Ta2Te [P4/nmm] by r2SCAN+rVV10 => depth of a free layer's highest filled level below the vacuum's 3.79 eV, step in the vacuum level across a free layer 0.00 eV, calculated excess of a free layer's band gap over the crystal's 0.00 eV, net moment of a free layer 0 μB per nm², exfoliation energy 32.3 meV/Å²
Rb2CuTaS4 [Fddd] by DFT (r2SCAN) => volume 28.4 Å³ per atom [measured: volume 28.19 Å³/atom (diffraction)]
WGeSi [I4mm] by DFT (PBEsol) => lowest optical phonon at the zone centre (negative if imaginary) 186.1 cm⁻¹, resistivity from phonons at 300 K (in the basal plane) 18.95 μΩ cm, resistivity from phonons at 300 K (along c) 11.13 μΩ cm, electron-phonon coupling constant λ 0.109, electrons' mean free path at 300 K 28.72 nm
V2B3 [Cmcm] by DFT (PBE) => density 5.36 g/cm³, energy above competing phases -3 meV/atom, cohesive energy 6.71 eV/atom, states at Fermi level 0.41 per eV per atom
CoTe [P63/mmc], j: 0.2, double counting: fixed, kelvin: 600 by PBEsol+DMFT at 600 K with J = 0.2 eV and a fixed double counting => magnetic ions' share of the states at the poorer edge of the gap by DMFT, taken as 0 if there is no gap or a wide band sets it 0.0 %
rhombohedral BaTiO3, +3% [0001] uniaxial strain by DFT-LDA => volume 12.7 Å³ per atom [measured: unstrained BaTiO3 (R3m): volume 12.83 Å³/atom (diffraction)]
KSbS2 [C2/c] by DFT (r2SCAN) => calculated Kane energy of the transition across the least direct gap 0.00 eV
Ag2ZnTeI2 [P3m1] by r2SCAN+rVV10 => density-of-states mass of the electrons 0.17 mₑ, electron mass in the lightest direction 0.15 mₑ, electron mass in the heaviest direction 0.27 mₑ, electrons' distance to the next band at their edge 0.43 eV, density-of-states mass of the holes 1.96 mₑ, hole mass in the lightest direction 0.78 mₑ
Si with 35% Ge, doped with 10^16.7 cm⁻³ B and 10^17 cm⁻³ C, grown at 600 °C with 10^−1 bar of hydrogen, annealed at 300 °C by VASP (PBEsol with hybrid band edges) (remark: in holes, at the solubility limit) => log10 of the doping limit per cm³ 18.07
rhombohedral Sb2Se3 [R-3m], sheet, 1L by PET-MAD-S 1.6+D3(BJ) (machine-learned potential) => cleavage energy 0.37 J/m²
rock-salt BaTe by DFT (PBEsol) => volume 42.0 Å³ per atom [measured: volume 42.62 Å³/atom (diffraction)]
SmMgPd [P-62m] by DFT (r2SCAN) => volume 22.4 Å³ per atom